Simulation summary

As measured, unstrained InGaO3 (β-Ga2O3 type, C2/m) has a band gap of 3.3 eV (approximate). According to PBE, InGaO3 (R-3c) (on the lattice of InAlO3) has a calculated smallest direct gap of 1.900 eV.

According to r2SCAN, Mn$_2$TlF$_6$ (#225) has a density of 5.37 g/cm³, an energy above competing phases of 20 meV/atom, a cohesive energy of 4.22 eV/atom and a states at Fermi level of 0.16 per eV per atom.

According to r2SCAN, Tc$_2$HfSb (#225) has a density of 12.28 g/cm³, a cohesive energy of 5.72 eV/atom and a states at Fermi level of 0.58 per eV per atom.

At the LDA level, GaBP$_2$ (#156) shows an elastic Debye temperature of 608.9 K.

According to r2SCAN+U, FeCoCa$_2$O$_6$ (#14) (remark: the magnetic order is undecided) has a largest atomic moment of 3.09 μB, a magnetisation of 0.77 T, a size of the spin polarisation at Fermi level of 100 % and a lead of parallel spins over the best other order of 2.5 meV per magnetic atom.

According to r2SCAN+rVV10, ZnAcNS (#186) has a volume of 20.7 Å³/atom.

According to r2SCAN, from the optical spectrum, GaMg$_3$ (#139) has a plasma energy of the free electrons of 6.68 eV.

Measurements on AlP (F-43m) find a formation enthalpy of -160 kJ/mol (298 K, thermochemical tables). At the r2SCAN+rVV10 level, wurtzite aluminium phosphide shows a formation energy of -0.72 eV/atom.

According to PET-OMat-S (machine-learned potential), PtCu$_2$W (#123) has a lowest optical phonon at the zone centre (negative if imaginary) of 62.76 cm⁻¹.

At the PET-OMat-S+D3(BJ) (machine-learned potential) level, AlBNP (#156) (at 2 GPa) shows a mean lattice thermal conductivity at 300 K of 196.2 W/(m K), a lattice thermal conductivity across the c axis at 300 K of 231.7 W/(m K), a lattice thermal conductivity along the c axis at 300 K of 125.1 W/(m K) and a mean lattice thermal conductivity at 300 K with a single isotope of each element of 200.8 W/(m K).

Experimentally, Cs2PtBr6 (Fm-3m) has an optical gap of 1.88 eV (powder). According to LDA, vacancy-ordered double perovskite cesium hexabromoplatinate has a calculated smallest direct gap of 1.207 eV.

At the r2SCAN level, La2Au (Cmcm) shows a formation energy of -0.59 eV/atom.

Experimentally, ZnGeP2 (I-42d) has an electronic permittivity of 10.07 (chalcopyrite). According to r2SCAN, chalcopyrite ZGP (#122) has an electronic permittivity of 10.57, a lowest optical vibration at Γ of 102 cm⁻¹ and a highest vibration at Γ, with the longitudinal shift of 401 cm⁻¹.

According to PBEsol, BaCd2Zn2 (I4/mmm) has a phonon-limited resistivity at 300 K along the best direction of 29.16 μΩ cm, a ratio of the highest to the lowest resistivity by direction of 1.14 and a resistivity at 300 K of a square wire 8 nm wide of 41.7 μΩ cm.

According to PBE, rock-salt hafnium monocarbide (#225) has a density of states within about 0.2 eV of the Fermi level of 0.142 states/eV per atom.

At the WC level, ZnBeS$_2$ (#156) (+3% axial strain along [0001] at fixed cross-section) shows a calculated band gap of 2.79 eV.